compound	unit cell volume (experimental) [Å³]
K3WS3ClO (Pca21, Z = 4, diffraction)	977.4
Zr2Ag (I4/mmm, Z = 2, diffraction)	126.5
K4UC3O11 (C2/c, Z = 4, diffraction)	1145
Sn4As3 (laitakarite type, R-3m, hexagonal axes, 21 atoms per cell)	522.4
Mg3La (BiF3 type, Fm-3m, 16 atoms per cell)	416.3
H8C5 (P-421c, 52 atoms per cell, diffraction)	383.8
In2Se3 (γ, P61, Z = 6)	846.7
SrSn3Pd (I4mm, Z = 2, diffraction)	257.7
C7H9NO (Pc, Z = 2, 105 K, diffraction)	322.9
CeSn2Ir2 (P4/nmm, 10 atoms per cell, diffraction)	203.3
VO2 (rutile, P42/mnm, 6 atoms per cell, tetragonal high-temperature phase)	58.87
Ba3Cd2As4 (C2/m, 18 atoms per cell, 296 K, diffraction)	532
Rb2Gd4Cu4S9 (C2/m, 38 atoms per cell, diffraction)	839.9
Ni20Hf3B6 (Cr23C6 type (tau), Fm-3m, 116 atoms per cell)	1208
GaPt5P (tetragonal 1-5-1 layered structure, P4/mmm, Z = 1, 300 K, synchrotron powder XRD)	104.3
Lu2O3 (cubic, Ia-3, Z = 16)	1115
MnNb3O6 (Immm, 40 atoms per cell, 298 K, diffraction)	470.9
Eu2H4Pd (Pnma, Z = 4, diffraction)	390.1
Ba3P4 (Fdd2, 56 atoms per cell)	1666
Co2P (Pnma, Z = 4, diffraction)	131.1
Sb2Se3 (Pnma, 20 atoms per cell, diffraction)	541.9
SrTiO3 (cubic, Pm-3m, 5 atoms per cell)	59.32
KAlSiO4 (kalsilite, P63, 14 atoms per cell, 298 K, X-ray diffraction)	200.7
Pd2MnSn (L2_1, Fm-3m, Z = 4)	260.1